Simulation summary

Q: What does r2SCAN0 give for TlCaHfF7 (thallium calcium hafnium fluoride) in Cmcm?
A: The E_f is -3.83 eV/atom.

Q: What does optB86b-vdW give for B2NAs in P-4m2?
A: The E_f is 0.02 eV/atom.

Q: What does r2SCAN+rVV10 give for NaTlSe3 (sodium thallium selenide) in Cmc2_1?
A: The mean atomic volume is 26.5 Å3/atom.

Task: estimate the PBEsol result for NbW2CN2 in P-6m2.
Answer: lowest zone-centre optic mode frequency (negative when imaginary) 142.5 cm⁻¹, ρ_ab (phonon-limited, 300 K) 14.85 μΩ·cm, phonon contribution to the c-axis resistivity at 300 K 15.59 μΩ·cm, λ_ep 0.330 and 300 K electron mean free path 9.164 nm

In the lab, SiC (3C (zinc blende), F-43m) at ambient pressure shows a highest zone-centre phonon of 797.5 cm⁻¹ (292 K, FTIR reflectance).
Q: What does PBE give for 3C-SiC in F-43m (at 5 GPa) (remark: without LO-TO splitting)?
A: The highest Γ-point phonon frequency is 813 cm⁻¹.

Task: estimate the r2SCAN+U result for Fe5F14 (iron fluoride) in C2.
Answer: calculated min. direct gap 1.23 eV

Experiment gives Al (cubic, Fm-3m) at ambient pressure a = 4.049 Å and a density of 2.7 g/cm³ (293 K).
Q: What does PBEsol give for Al in Fm-3m (under an applied pressure of 15 GPa)?
A: The cell parameter a is 3.839 angstrom, the density ρ is 3.167 g cm⁻³, the mean nearest-neighbor separation is 2.715 angstrom, the minimum distance from Al to its nearest neighbors is 2.715 angstrom, the first-shell Al bond distance (max.) is 2.715 angstrom and the volume change is -12.53 %.

In the lab, unstrained ZnO (P63mc) shows a bulk modulus of 143 GPa.
Task: estimate the PBEsol result for B4 ZnO (+0.5% (0001) biaxial strain).
Answer: bulk modulus B 144 GPa

Task: estimate the PBEsol result for Zr2Ni3Si in P63/mmc (compare: mixture).
Answer: V_0 (PBEsol) 13.76 Å3/atom and formation energy calculated with the PBEsol functional -0.695 eV/atom

Task: estimate the PBEsol result for InAl3As4 (indium aluminum arsenide) in P-43m.
Answer: bulk modulus B 68 GPa

Task: estimate the r²SCAN result for cubic VFeSb.
Answer: highest magnetic moment on any atom 1.81 μ_B, spontaneous magnetization 0.00 T and abs(P(E_F)) 97 %

Q: What does PBEsol give for SnSiGeC3 in Cm?
A: The hole effective mass (harmonic mean over directions) is 0.427 m0, the shear modulus (VRH average) is 126.2 GPa, the isotropic Young's modulus in the Voigt–Reuss–Hill (VRH) scheme is 305.2 GPa and the energy relative to the composition-weighted average of SnSi2C3 and SnGe2C3 in their P3m1 forms is -1.806 meV per atom.

Task: estimate the HSE06 result for CaSnGe4Te6 in Cm.
Answer: calculated min. direct gap 1.20 eV

Task: estimate the r²SCAN result for BeGa2O4 (beryllium gallium oxide) in Fd-3m.
Answer: effective hole mass m_h* along the direction of largest mass 3.50 m0, energy separation to the next band at the valence band maximum 0.00 eV, smallest vertical gap to the next band up among states near the conduction band edge 1.96 eV and minimum splitting between the top two valence bands near the VBM 0.00 eV

Q: What does r²SCAN give for TiSe in I41md?
A: The density ρ is 6.17 g cm⁻³, the cohesion energy is 4.88 eV/atom and the electronic DOS g(E_F) is 0.074 per eV per atom.

Measurements on LiTaSiO5 (P21/c) find a volume of 11.91 Å³/atom (diffraction).
Q: What does r2SCAN+rVV10 give for LiTaSiO5 in P2_1/c?
A: The mean atomic volume is 11.8 Å3/atom.

Task: estimate the PBEsol result for a slab cut parallel to the (001) plane of ZnF2 (zinc fluoride) (thickness ~8 Å, Cd replacing the outermost Zn atoms).
Answer: mean nearest-neighbor separation 2.013 angstrom, height difference Δz between the highest and lowest atoms 6.602 angstrom and substituent–host nearest-neighbor distance in the film 2.059 angstrom

As measured, RuGa (Pm-3m) has a volume of 13.64 Å³/atom (diffraction).
Q: What does r²SCAN give for B2 RuGa in Pm-3m?
A: The mean atomic volume is 13.5 Å3/atom.

Task: estimate the TPSS result for MgCdSe2 (magnesium cadmium selenide) in R-3m (remark: doubtful: it includes the strain energy of another functional's geometry).
Answer: E_f -0.92 eV/atom

Task: estimate the PBEsol+D3(BJ) result for a two-dimensional (2D) nanosheet of Bi2SSe2 (2L, parallel, top-layer Se over bottom-layer Bi).
Answer: calculated minimum direct band gap 0.650 eV

Q: What does r2SCAN+rVV10 give for Eu3Pt3Si2P in P-62m?
A: The calculated band gap is 0.00 eV.

Q: What does HSE06 give for Cs2Pb2O3 (cesium lead oxide) in R-3m?
A: The mean atomic volume is 27.8 Å3/atom.

Q: What does r²SCAN give for Ir2CS in P6_3/mmc?
A: The lowest zone-centre optic mode frequency (negative when imaginary) is -327.1 cm⁻¹.

Measurements on HfPdSi (Pnma) find a volume of 16.05 Å³/atom (diffraction).
Task: estimate the r²SCAN result for HfPdSi (hafnium palladium silicide) in F-43m.
Answer: mean atomic volume 18.3 Å3/atom

Q: What does r²SCAN give for NiSi (nickel silicide) in Pmmn (+2.4% axial strain along [010] at fixed cross-section)?
A: The lowest zone-centre optic mode frequency (negative when imaginary) is 169.8 cm⁻¹.

Q: What does PBE give for GaSnAsS in R3m?
A: The E_f is -0.31 eV/atom.

Task: estimate the PBEsol result for Ga3AlAs4 in R3m.
Answer: mean atomic volume 22.7 Å3/atom

Q: What does r2SCAN+rVV10 give for Tl5Nb2S4Cl9 in Immm?
A: The mean atomic volume is 25.6 Å3/atom.

Q: What does r2SCAN+rVV10 give for Sr3Cd3Sb4 (strontium cadmium antimonide) in I-43d?
A: The density ρ is 6.14 g cm⁻³, the energy relative to competing phases is 106 meV per atom and the cohesion energy is 2.83 eV/atom.

Q: What does r²SCAN give for KRu2As2 (potassium ruthenium arsenide) in I4/mmm?
A: The density ρ is 6.02 g cm⁻³, the energy relative to competing phases is -68 meV per atom, the cohesion energy is 4.32 eV/atom and the electronic DOS g(E_F) is 0.49 per eV per atom.

Task: estimate the r2SCAN+rVV10 result for Th2AsON in P3m1.
Answer: total magnetic moment per atom 0.00 Bohr magnetons per atom

Task: estimate the phonons alone in r2SCAN, at 300 K result for NiZn3 in I4/mmm.
Answer: electron mean free path λ at 300 K (r2SCAN) 13.0 nm